Simulation summary

- zincblende GeSi: HSE calculated least direct gap 2.50 eV, density 3.91 g/cm³, energy above competing phases 18 meV/atom
- monoclinic Zn2Be2SeS3 (P21, no. 4): HSE calculated least direct gap 4.42 eV
- tetragonal Tl9CeTe6 (I4/m, no. 87): HSE calculated least direct gap 1.17 eV
- orthorhombic antiperovskite Ca3GeO (Pnma, no. 62): GW (G₀W₀@r2SCAN) calculated least direct gap 0.97 eV, quasiparticle weight at valence top 0.72, quasiparticle weight at conduction bottom 0.72, calculated band gap with spin-orbit coupling 0.93 eV, calculated least direct gap with spin-orbit coupling 0.93 eV; vs experiment: Ca3GeO (Imma): optical gap = 0.8 eV (from a Tauc plot for a direct gap, at room temperature, by diffuse reflectance, on a pressed powder)
- monoclinic LaMgZnNbN4 (Cc, no. 9): HSE calculated least direct gap 3.06 eV, calculated band gap with spin-orbit coupling 2.47 eV
- trigonal CaSiTeO6 (P-31c, no. 163): r²SCAN calculated least direct gap 4.46 eV, calculated band gap with spin-orbit coupling 4.33 eV
- trigonal K2Mg3Mo6O16 (P-3m1, no. 164): HSE calculated least direct gap 2.82 eV
- ScGa2AlO6 (Pna21): PBE0 calculated least direct gap 6.34 eV, calculated band gap with spin-orbit coupling 6.34 eV, density 4.83 g/cm³
- triclinic C11H8ClN3O (P-1, no. 2): HSE calculated least direct gap 3.24 eV, calculated band gap with spin-orbit coupling 3.17 eV
- monoclinic RbPb2IO6 (P21/c, no. 14): HSE calculated least direct gap 3.97 eV, calculated band gap with spin-orbit coupling 3.64 eV, calculated least direct gap with spin-orbit coupling 3.82 eV
- orthorhombic LuFeO3 (Pnma), on the r2SCAN+U structure: PBEsol-1/2 calculated least direct gap 1.63 eV; vs experiment: optical gap = 2.06 eV (orthorhombic perovskite, powder, UV-visible absorbance)
- cubic TiRuOsSi (F-43m, no. 216): HSE calculated least direct gap 1.58 eV, calculated band gap with spin-orbit coupling 0.67 eV, calculated least direct gap with spin-orbit coupling 1.53 eV